DFT results

Crystal; Space group; Case; Theory; Result; lab value
layered LiRhO2; -; (0001) plane strained biaxially by -3%; DFT-PBEsol; "a-axis lattice constant 2.959 Å; c lattice constant 14.32 Å; crystallographic density D_x 6.508 g/cc; nearest-neighbor distance averaged over all atoms 2.063 Å; distance from oxygen to the closest atom in its first coordination shell 2.041 Å; largest O–ligand distance in the first coordination shell 2.128 Å"; unstrained LiRhO2 (CsCl2I type, R-3m): a = 3.02, c = 14.3 Å
aluminum chloride; #12; (001) plane strained biaxially by +2.4%; PBE+D3(BJ); "a-axis lattice constant 6.084 Å; b 10.53 Å; c lattice constant 6.173 Å; crystallographic density D_x 2.363 g/cc; nearest-neighbor distance averaged over all atoms 2.349 Å; distance from chlorine to the closest atom in its first coordination shell 2.348 Å"; "AlCl3 (C2/m): a = 5.914, b = 10.234, c = 6.148 Å (diffraction structure refinement, on the paper's own axes); unstrained AlCl3 (D015, C2/m): density 2.44 g/cm³"